Calculated properties

Task: estimate the r2SCAN result for Sr6ZrO8 (Fm-3m).
Answer: volume at 300 K 17.62 Å³/atom, density at 300 K 4.68 g/cm³, static bulk modulus 93 GPa, bulk modulus at 0 K 91 GPa, bulk modulus at 300 K 89 GPa and heat capacity at constant pressure at 300 K 328 J/(mol K)

Q: What does r2SCAN give for hexagonal diamond Si (P63/mmc)?
A: The volume at 300 K is 20.28 Å³/atom, the density at 300 K is 2.30 g/cm³, the static bulk modulus is 97 GPa, the bulk modulus at 0 K is 95 GPa, the bulk modulus at 300 K is 95 GPa and the heat capacity at constant pressure at 300 K is 19.9 J/(mol K).
Experiment gives Si (Fd-3m) a volume of 20.02 Å³/atom (300 K, diffraction), a density of 2.33 g/cm³ (bulk) and a heat capacity of 20 J/(mol K) (300 K). Experiment gives Si (cubic) a bulk modulus of 97.6 GPa (single crystal, 298 K, from elastic constants, polynomial fit at zero pressure, picosecond acoustics).

Task: estimate the r2SCAN result for Ca2HfO4 (Pbam).
Answer: volume at 300 K 13.27 Å³/atom, density at 300 K 5.77 g/cm³, static bulk modulus 134 GPa, bulk modulus at 0 K 131 GPa, bulk modulus at 300 K 128 GPa and heat capacity at constant pressure at 300 K 142.1 J/(mol K)

Task: estimate the r2SCAN result for TaW3 (Immm).
Answer: volume at 300 K 16.40 Å³/atom, density at 300 K 18.54 g/cm³, static bulk modulus 289 GPa, bulk modulus at 0 K 287 GPa, bulk modulus at 300 K 285 GPa and heat capacity at constant pressure at 300 K 96.4 J/(mol K)

Q: What does r2SCAN give for BGO (Bi4Ge3O12)?
A: The volume at 300 K is 15.57 Å³/atom, the density at 300 K is 6.99 g/cm³, the static bulk modulus is 58 GPa, the bulk modulus at 0 K is 56 GPa, the bulk modulus at 300 K is 54 GPa and the heat capacity at constant pressure at 300 K is 372 J/(mol K).
In experiments on it, the volume is 15.22 Å³/atom (diffraction), the density is 7.13 g/cm³ (undoped) and the heat capacity is 374 J/(mol K) (eulytine, single crystal, 300 K).

Q: What does r2SCAN give for alpha-MoSi2 (I4/mmm)?
A: The volume at 300 K is 13.47 Å³/atom, the density at 300 K is 6.25 g/cm³, the static bulk modulus is 218 GPa, the bulk modulus at 0 K is 213 GPa, the bulk modulus at 300 K is 211 GPa and the heat capacity at constant pressure at 300 K is 64.2 J/(mol K).
In the lab, it shows a volume of 13.42 Å³/atom (diffraction), a density of 6310 kg/m³ (294 K), a bulk modulus of 210 GPa and a heat capacity of 64.85 J/(mol K) (298.15 K).

Task: estimate the r2SCAN result for Dy2O3 (Ia-3).
Answer: volume at 300 K 15.01 Å³/atom, density at 300 K 8.25 g/cm³, static bulk modulus 156 GPa, bulk modulus at 0 K 153 GPa, bulk modulus at 300 K 151 GPa and heat capacity at constant pressure at 300 K 103.0 J/(mol K)
When it is measured, the volume is 15.01 Å³/atom (diffraction), the density is 8.16 g/cm³, the bulk modulus is 150.62 GPa (Mn2O3 type, polycrystal, 298 K, adiabatic, resonance) and the heat capacity is 116.27 J/(mol K) (298 K).

Task: estimate the r2SCAN result for Hf3AlN (Cmcm).
Answer: volume at 300 K 16.75 Å³/atom, density at 300 K 11.43 g/cm³, static bulk modulus 162 GPa, bulk modulus at 0 K 159 GPa, bulk modulus at 300 K 157 GPa and heat capacity at constant pressure at 300 K 112.0 J/(mol K)
When Hf3AlN (phase not stated) is measured, the density is 11.2 g/cm³ (ceramic), the bulk modulus is 149 GPa (ceramic) and the heat capacity is 124 J/(mol K) (ceramic, 298 K).